Calculated properties

Formula  Space group  Method  Remark  Result  lab value
MgCe3K3Se8  R-3m, No. 166  DFT-HSE06  -  highest Ce on-site moment magnitude within atom-centered spheres 0.98 Bohr magnetons  -
NpNiYO6  P-31c, No. 163  DFT-HSE06  -  highest Ni on-site moment magnitude within atom-centered spheres 1.69 Bohr magnetons  -
PdHg2AgF8  P2/m, No. 10  DFT-HSE06  -  highest Pd on-site moment magnitude within atom-centered spheres 0.64 Bohr magnetons  -
Ni2HgBr6  P-31m, No. 162  DFT-HSE06  -  highest Ni on-site moment magnitude within atom-centered spheres 1.65 Bohr magnetons  -
CuSbO3F  P-1, No. 2  DFT-HSE06  -  highest Cu on-site moment magnitude within atom-centered spheres 0.75 Bohr magnetons  -
NbFeLi4Te2O12  P1, No. 1  DFT-HSE06  -  highest Fe on-site moment magnitude within atom-centered spheres 4.02 Bohr magnetons  -
C5H5CuN3O5  Pnma, No. 62  DFT-HSE06  -  highest Cu on-site moment magnitude within atom-centered spheres 0.74 Bohr magnetons  -
Fe2YCaO6  Pmn21, No. 31  DFT-HSE06  -  highest Fe on-site moment magnitude within atom-centered spheres 3.93 Bohr magnetons  -
YEr2CeN4  P2/m, No. 10  DFT-HSE06  4f moments left out  highest Ce on-site moment magnitude within atom-centered spheres 0.78 Bohr magnetons  -
quadruple perovskite DyCu3Fe4O12  Im-3  DFT-HSE06  4f moments left out  highest Fe on-site moment magnitude within atom-centered spheres 3.97 Bohr magnetons  -
MgV2P2O8  C2/c, No. 15  DFT-HSE06  -  highest V on-site moment magnitude within atom-centered spheres 2.22 Bohr magnetons  -
MoCu2CsBr8  C2/m, No. 12  DFT-HSE06  -  highest Mo on-site moment magnitude within atom-centered spheres 2.14 Bohr magnetons; highest Cu on-site moment magnitude within atom-centered spheres 0.56 Bohr magnetons  -
beta-Cr2CaO4  -  DFT-HSE06  -  highest Cr on-site moment magnitude within atom-centered spheres 2.45 Bohr magnetons  ordered moment = 2.88 μB (for Cr, 1.5 K, neutron powder diffraction)
BiFeB2O6  R-3, No. 148  DFT-HSE06  -  highest Fe on-site moment magnitude within atom-centered spheres 4.11 Bohr magnetons  -
Cr3YRa2O8  P4/mmm, No. 123  DFT-HSE06  -  highest Cr on-site moment magnitude within atom-centered spheres 2.37 Bohr magnetons  -
VLi2Rb3F8  P-3m1, No. 164  DFT-HSE06  -  highest V on-site moment magnitude within atom-centered spheres 1.55 Bohr magnetons  -
ReCr2O6  P42/mnm, No. 136  DFT-HSE06  -  highest Cr on-site moment magnitude within atom-centered spheres 2.46 Bohr magnetons; highest Re on-site moment magnitude within atom-centered spheres 0.56 Bohr magnetons  ordered moment = 1.63 μB (for Cr, 2 K, neutron powder diffraction), ordered moment = 0.26 μB (for Re, 2 K, neutron powder diffraction)
MgYb2Se4 spinel  -  DFT-HSE06  -  highest Yb on-site moment magnitude within atom-centered spheres 0.97 Bohr magnetons  -
Sr2La6Cu7FeO20  Pm  DFT-HSE06  -  highest Fe on-site moment magnitude within atom-centered spheres 3.90 Bohr magnetons; highest Cu on-site moment magnitude within atom-centered spheres 0.97 Bohr magnetons  -
PdCuRbF5  Imma, No. 74  DFT-HSE06  -  highest Cu on-site moment magnitude within atom-centered spheres 0.83 Bohr magnetons  -
FeCdTeO6  P42nm, No. 102  DFT-HSE06  -  highest Fe on-site moment magnitude within atom-centered spheres 3.91 Bohr magnetons; highest O on-site moment magnitude within atom-centered spheres 0.21 Bohr magnetons  -
PtK2FrO2  Pnnm, No. 58  DFT-HSE06  -  highest Pt on-site moment magnitude within atom-centered spheres 0.43 Bohr magnetons; highest O on-site moment magnitude within atom-centered spheres 0.21 Bohr magnetons  -
ZrMgRbSe3  P21/m, No. 11  DFT-HSE06  -  highest Zr on-site moment magnitude within atom-centered spheres 0.52 Bohr magnetons  -
MoZnMgO4  Imma, No. 74  DFT-HSE06  -  highest Mo on-site moment magnitude within atom-centered spheres 1.01 Bohr magnetons  -
Nb2CaF11  Ibam, No. 72  DFT-HSE06  -  highest Nb on-site moment magnitude within atom-centered spheres 0.24 Bohr magnetons  -
KFe2Br8  C2/m  DFT-HSE06  -  highest Fe on-site moment magnitude within atom-centered spheres 3.87 Bohr magnetons; highest Br on-site moment magnitude within atom-centered spheres 0.16 Bohr magnetons  -
olivine-type CoLiPO4  -  DFT-HSE06  -  highest Co on-site moment magnitude within atom-centered spheres 2.63 Bohr magnetons  ordered moment = 3.54 μB (olivine, orthorhombic, single crystal, for Co, 2 K, single-crystal neutron diffraction)
Ru2RbO8  R-3m, No. 166  DFT-HSE06  -  highest Ru on-site moment magnitude within atom-centered spheres 0.21 Bohr magnetons  -
FeMn23O32  P-1, No. 2  DFT-HSE06  -  highest Mn on-site moment magnitude within atom-centered spheres 4.06 Bohr magnetons; highest Fe on-site moment magnitude within atom-centered spheres 3.98 Bohr magnetons; highest O on-site moment magnitude within atom-centered spheres 0.13 Bohr magnetons  -
Co2K4Rb2O5  P42/mnm, No. 136  DFT-HSE06  -  highest Co on-site moment magnitude within atom-centered spheres 2.39 Bohr magnetons; highest O on-site moment magnitude within atom-centered spheres 0.16 Bohr magnetons  -
VTiKF6  C2/c, No. 15  DFT-HSE06  -  highest V on-site moment magnitude within atom-centered spheres 2.28 Bohr magnetons; highest Ti on-site moment magnitude within atom-centered spheres 0.73 Bohr magnetons  -
IrSnLi4O6  C2, No. 5  DFT-HSE06  -  highest Ir on-site moment magnitude within atom-centered spheres 0.51 Bohr magnetons  -